DFT results

Formula; Symmetry; Theory; Result; experiment
Ni2Nb2GeSi; Pmc21, orthorhombic; r²SCAN; "plasma frequency 2.47 eV; rms Fermi velocity 2.27 ×10⁵ m/s; resistivity times mean free path 19.6 ×10⁻¹⁶ Ω m²; lowest plasma frequency 1.95 eV; highest plasma frequency 2.91 eV; resistivity times mean free path along best axis 13.5 ×10⁻¹⁶ Ω m²"; -
Pd2Ni; Pnma, orthorhombic; r²SCAN; "plasma frequency 5.16 eV; rms Fermi velocity 4.41 ×10⁵ m/s; resistivity times mean free path 11.4 ×10⁻¹⁶ Ω m²; lowest plasma frequency 5.05 eV; highest plasma frequency 5.35 eV; resistivity times mean free path along best axis 10.6 ×10⁻¹⁶ Ω m²"; -
Ba2InGa3Al4; P-4m2; r²SCAN; "plasma frequency 3.51 eV; rms Fermi velocity 7.39 ×10⁵ m/s; resistivity times mean free path 31.9 ×10⁻¹⁶ Ω m²; lowest plasma frequency 1.64 eV; highest plasma frequency 4.14 eV; resistivity times mean free path along best axis 23.3 ×10⁻¹⁶ Ω m²"; -
Ta3TiMg3N8; R-3m, rhombohedral; r²SCAN; "plasma frequency 3.15 eV; rms Fermi velocity 4.91 ×10⁵ m/s; resistivity times mean free path 24.8 ×10⁻¹⁶ Ω m²; lowest plasma frequency 2.60 eV; highest plasma frequency 3.40 eV; resistivity times mean free path along best axis 22.4 ×10⁻¹⁶ Ω m²"; -
Ca2Sr2Ba3; C2/m, monoclinic; r²SCAN; "plasma frequency 0.57 eV; rms Fermi velocity 1.73 ×10⁵ m/s; resistivity times mean free path 288 ×10⁻¹⁶ Ω m²; lowest plasma frequency 0.44 eV; highest plasma frequency 0.70 eV; resistivity times mean free path along best axis 215 ×10⁻¹⁶ Ω m²"; -
ZnTaTi2; P4/mmm, tetragonal; r²SCAN; "plasma frequency 3.05 eV; rms Fermi velocity 2.96 ×10⁵ m/s; resistivity times mean free path 17.4 ×10⁻¹⁶ Ω m²; lowest plasma frequency 1.61 eV; highest plasma frequency 3.55 eV; resistivity times mean free path along best axis 13.1 ×10⁻¹⁶ Ω m²"; -
Hf4AlGe7; I-4m2; r²SCAN; "plasma frequency 2.77 eV; rms Fermi velocity 5.53 ×10⁵ m/s; resistivity times mean free path 38.0 ×10⁻¹⁶ Ω m²; lowest plasma frequency 1.85 eV; highest plasma frequency 3.13 eV; resistivity times mean free path along best axis 30.1 ×10⁻¹⁶ Ω m²"; -
Zn6AgHf2; P6/mmm, hexagonal; r²SCAN; "plasma frequency 4.31 eV; rms Fermi velocity 5.01 ×10⁵ m/s; resistivity times mean free path 14.1 ×10⁻¹⁶ Ω m²; lowest plasma frequency 3.45 eV; highest plasma frequency 5.65 eV; resistivity times mean free path along best axis 8.01 ×10⁻¹⁶ Ω m²"; -
Au14AgPt; Amm2, orthorhombic; r²SCAN; "plasma frequency 6.65 eV; rms Fermi velocity 10.5 ×10⁵ m/s; resistivity times mean free path 12.3 ×10⁻¹⁶ Ω m²; lowest plasma frequency 6.32 eV; highest plasma frequency 7.23 eV; resistivity times mean free path along best axis 10.6 ×10⁻¹⁶ Ω m²"; -
Ti4InTe8; R-3m, rhombohedral; r2SCAN+rVV10; "plasma frequency 1.68 eV; rms Fermi velocity 2.73 ×10⁵ m/s; resistivity times mean free path 50.7 ×10⁻¹⁶ Ω m²; lowest plasma frequency 0.68 eV; highest plasma frequency 2.00 eV; resistivity times mean free path along best axis 36.1 ×10⁻¹⁶ Ω m²"; -
Sn4RhCoCa2; Amm2, orthorhombic; r²SCAN; "plasma frequency 2.95 eV; rms Fermi velocity 4.16 ×10⁵ m/s; resistivity times mean free path 25.4 ×10⁻¹⁶ Ω m²; lowest plasma frequency 2.82 eV; highest plasma frequency 3.04 eV; resistivity times mean free path along best axis 24.3 ×10⁻¹⁶ Ω m²"; -
Sn2La5OSe; P4/mmm, tetragonal; r2SCAN+rVV10; "plasma frequency 2.29 eV; rms Fermi velocity 3.11 ×10⁵ m/s; resistivity times mean free path 32.1 ×10⁻¹⁶ Ω m²; lowest plasma frequency 1.48 eV; highest plasma frequency 2.60 eV; resistivity times mean free path along best axis 26.7 ×10⁻¹⁶ Ω m²"; -
Zn4Ag2Cu; P1, triclinic; r²SCAN; "plasma frequency 6.92 eV; rms Fermi velocity 10.6 ×10⁵ m/s; resistivity times mean free path 11.6 ×10⁻¹⁶ Ω m²; lowest plasma frequency 6.59 eV; highest plasma frequency 7.24 eV; resistivity times mean free path along best axis 10.9 ×10⁻¹⁶ Ω m²"; -
GaAu2Sr2; C2/c, monoclinic; r²SCAN; "plasma frequency 3.22 eV; rms Fermi velocity 3.91 ×10⁵ m/s; resistivity times mean free path 21.0 ×10⁻¹⁶ Ω m²; lowest plasma frequency 2.90 eV; highest plasma frequency 3.75 eV; resistivity times mean free path along best axis 16.3 ×10⁻¹⁶ Ω m²"; -
NbTi2Sb2; Cmc21, orthorhombic; r²SCAN; "plasma frequency 1.73 eV; rms Fermi velocity 1.72 ×10⁵ m/s; resistivity times mean free path 30.9 ×10⁻¹⁶ Ω m²; lowest plasma frequency 1.26 eV; highest plasma frequency 1.93 eV; resistivity times mean free path along best axis 25.7 ×10⁻¹⁶ Ω m²"; -
ZnTi6As2; P-62m, hexagonal; r²SCAN; "plasma frequency 2.66 eV; rms Fermi velocity 2.42 ×10⁵ m/s; resistivity times mean free path 18.0 ×10⁻¹⁶ Ω m²; lowest plasma frequency 1.76 eV; highest plasma frequency 3.87 eV; resistivity times mean free path along best axis 8.46 ×10⁻¹⁶ Ω m²"; -
SnFe; C2/m, monoclinic; r²SCAN; "plasma frequency 4.62 eV; rms Fermi velocity 5.50 ×10⁵ m/s; resistivity times mean free path 14.9 ×10⁻¹⁶ Ω m²; lowest plasma frequency 3.74 eV; highest plasma frequency 5.34 eV; resistivity times mean free path along best axis 11.3 ×10⁻¹⁶ Ω m²"; SnFe (P6/mmm): plasma energy 1.62 eV (in the basal plane, by optical reflectivity, on a single crystal)
Hf2Rh5As; Pbam; r²SCAN; "plasma frequency 0.77 eV; rms Fermi velocity 2.39 ×10⁵ m/s; resistivity times mean free path 234 ×10⁻¹⁶ Ω m²; lowest plasma frequency 0.57 eV; highest plasma frequency 0.93 eV; resistivity times mean free path along best axis 157 ×10⁻¹⁶ Ω m²"; -
Sn2Pt4LaCa; P-6m2, hexagonal; r²SCAN; "plasma frequency 5.15 eV; rms Fermi velocity 6.19 ×10⁵ m/s; resistivity times mean free path 13.0 ×10⁻¹⁶ Ω m²; lowest plasma frequency 4.21 eV; highest plasma frequency 5.56 eV; resistivity times mean free path along best axis 11.4 ×10⁻¹⁶ Ω m²"; -
Ga4Co4Y3; I-43m, cubic; r²SCAN; "plasma frequency 1.74 eV; rms Fermi velocity 1.77 ×10⁵ m/s; resistivity times mean free path 30.5 ×10⁻¹⁶ Ω m²"; -
Y4BS3; Cmmm, orthorhombic; r²SCAN; "plasma frequency 3.64 eV; rms Fermi velocity 6.66 ×10⁵ m/s; resistivity times mean free path 25.2 ×10⁻¹⁶ Ω m²; lowest plasma frequency 3.55 eV; highest plasma frequency 3.75 eV; resistivity times mean free path along best axis 23.7 ×10⁻¹⁶ Ω m²"; -
MgK4F5; I4/m, tetragonal; r²SCAN; "plasma frequency 1.55 eV; rms Fermi velocity 4.00 ×10⁵ m/s; resistivity times mean free path 87.4 ×10⁻¹⁶ Ω m²; lowest plasma frequency 0.73 eV; highest plasma frequency 2.48 eV; resistivity times mean free path along best axis 37.4 ×10⁻¹⁶ Ω m²"; -
La3MgPd12; P4/mmm; r²SCAN; "plasma frequency 3.65 eV; rms Fermi velocity 4.34 ×10⁵ m/s; resistivity times mean free path 19.6 ×10⁻¹⁶ Ω m²; lowest plasma frequency 2.91 eV; highest plasma frequency 3.96 eV; resistivity times mean free path along best axis 16.2 ×10⁻¹⁶ Ω m²"; -
RuSc; Imma, orthorhombic; r²SCAN; "plasma frequency 3.85 eV; rms Fermi velocity 4.27 ×10⁵ m/s; resistivity times mean free path 15.2 ×10⁻¹⁶ Ω m²; lowest plasma frequency 3.57 eV; highest plasma frequency 4.13 eV; resistivity times mean free path along best axis 14.8 ×10⁻¹⁶ Ω m²"; -